Calculated properties

NaSbF<sub>6</sub> in Fm-3m, at 2.5 GPa | DFT-PBEsol | calculated E<sub>g</sub>: 5.14 eV
Cs<sub>2</sub>RbSbO<sub>3</sub> in P2<sub>1</sub>3 | DFT (r2SCAN) | atomic volume: 27.5 Å^3/atom
Sn3Ge5S3Se5 in Pm, sheet, 2 layers | DFT (r2SCAN) (remark: doubtful) | E<sub>vac</sub> − E<sub>CBM</sub>: 3.96 eV
CsMn3Te4 in P2 | DFT-PBE | magnetic moment per atom: 0.50 μB/atom
Cs<sub>2</sub>AgAuCl<sub>6</sub> in C2/c | r2SCAN+rVV10 | atomic volume: 29.2 Å^3/atom [experimental value: Cs2AgAuCl6 (Fm-3m): volume 28.53 Å³/atom (diffraction)]
BaThO<sub>3</sub> in Imma | DFT (r2SCAN) | ε<sub>inf</sub>: 4.00 | frequency of the lowest-lying optic mode at the zone centre: 59 cm⁻¹ | highest zone-centre phonon wavenumber with the longitudinal-optical (LO) correction: 692 cm⁻¹ | average frequency of the IR-active modes: 88 cm⁻¹
LiPtBi in F-43m | linear response in PBEsol | dimensionless e-ph coupling constant: 0.62
NaIn2Te4 in I422 | r2SCAN+rVV10 | maximum zone-center phonon frequency without the nonanalytic correction: 194 cm⁻¹ | lowest optical phonon frequency: 28 cm⁻¹ | frequency of Na vibrating in phase with its periodic images: 91 cm⁻¹
B2 ZrRu in Pm-3m, at 4 GPa | DFT-PBE | atomic volume: 17.1 Å^3/atom [experimental value: ZrRu (Pm-3m) at ambient pressure: volume 17.16 Å³/atom (diffraction)]
Rh<sub>2</sub>SbTe<sub>2</sub> in C2/m | r2SCAN+rVV10 | enthalpy of formation: -0.47 eV per atom
MnNi4In in P63mc | DFT (r2SCAN) | enthalpy of formation: -0.14 eV per atom
GdB<sub>5</sub>O<sub>9</sub> in P1 | DFT (r2SCAN) (remark: the magnetic order is undecided) | largest local moment: 6.86 Bohr magnetons | μ_0M_s: 0.66 T | energy gain of the FM state over the most stable alternative spin configuration: 0.0 meV per magnetic atom